When CsRbSb2Se4 (space group C2) is calculated with r²SCAN+rVV10, the antimony 5p occupation number per atom is 2.6, the selenium 4p occupation number per atom is 4.7 and the Se 4p-band center vs. VBM (occupied states) is -1.72 eV.
We ran r²SCAN+rVV10 with HSE06 band edges on a Li$_2$CN$_2$(101)/Si$_2$N$_2$O(110) stack and found that its valence band offset ΔE$_v$ (positive if lower in Si$_2$N$_2$O) is 1.39 eV and its conduction band offset ΔE$_c$ (positive if lower in Si$_2$N$_2$O) is -0.341 eV.
We ran r²SCAN+U on MnPtTeO$_6$ (space group P$\bar{3}$1c, #163) and found that its C11 is 301 GPa, its C12 is 134 GPa, its C13 is 80.4 GPa, its C33 is 138 GPa, its C44 is 50.1 GPa and its C15 is -7.6 GPa.
We ran r²SCAN on Pt13B2 (space group P-1) and found that its bulk elastic modulus is 235 GPa.
When MgInGa$_2$ (space group P4/mmm, #123) is calculated with r²SCAN, the product of resistivity and electron mean free path along the least favourable axis is 8.36 ×10⁻¹⁶ Ω m².
When ZnV$_2$O$_6$ (space group Pbcn, #60) is calculated with GW (G0W0 from r²SCAN), the calculated direct band gap is 3.45 eV, the Z(VBM) is 0.71, the QP weight at the CBM is 0.71, the calculated band gap with SOC is 3.43 eV and the calculated direct gap E$_g$,dir with spin-orbit coupling included is 3.45 eV. Experimentally, ZnV2O6 (C2/m) has a smallest direct gap of 2.6 eV (powder, diffuse reflectance) and a band gap of 2.09 eV (powder, diffuse reflectance).
When the point defect S$_{i}$ in SnS$_2$ (space group Fd$\bar{3}$m, #227) is calculated with r²SCAN with HSE06 band edges (remark: further charges may be stable), the charge-state transition level (+/0) referenced to the VBM is 0.93 eV and the charge-state transition level (+/0) under the CBM is 1.15 eV.
When MgIn$_6$Ga$_8$ (space group R$\bar{3}$, #148) is calculated with r²SCAN, the optical reflectivity R at 450 nm is 87 %, the optical reflectivity R at 550 nm is 86 %, the optical reflectivity R at 633 nm is 85 % and the optical reflectivity R at 650 nm is 85 %.
We ran HSE06 on KBr·H$_2$O (space group Pmma, #51) and found that its calculated direct band gap is 5.71 eV, its calculated band gap with SOC is 5.58 eV and its calculated direct gap E$_g$,dir with spin-orbit coupling included is 5.58 eV.
We ran TPSS on Mg$_3$BN$_3$ (space group P4/mmm, #123) and found that its volume per atom is 10.8 Å3/atom. Experimentally, Mg3BN3 (P63/mmc) has a volume of 12.46 Å³/atom (diffraction).
When Bi$_2$VSbO$_8$ (space group I$\bar{4}$, #82) is calculated with HSE06, the calculated smallest direct gap is 3.727 eV.
We ran PET-MAD-S 1.6 (machine-learned potential) on ScNbN2 (space group R3m) and found that its volume per atom is 11.0 Å3/atom.
We ran r²SCAN+rVV10 on Ag(001) on an AlF$_3$(01$\bar{1}$2) (rhombohedral trifluoride type) substrate (remark: this method failed a lab check: a work of adhesion's change between two substrates) and found that its work of separation is 0.360 J/m², its adhesion work (no more than twice the surface energy of the metal) is 0.364 J/m² and its equilibrium contact angle is 136 °.
We ran PBEsol on Al2NP (space group R3m) and found that its wavenumber of the lowest-lying optical phonon at the Brillouin zone centre (negative if imaginary) is 148.0 cm-1.
We ran r²SCAN+U+rVV10 on AgCoI$_4$ (space group I$\bar{4}$, #82) and found that its μ$_{0M}$ is 0.12 T and its Fermi-level spin polarization is 59 %.
When the HgZn$_3$Te$_4$ (110) surface (space group Pmn2$_1$, #31) (top layer ZnTe, then Te, from the bulk band edges) is calculated with HSE06, the surface IP is 5.45 eV.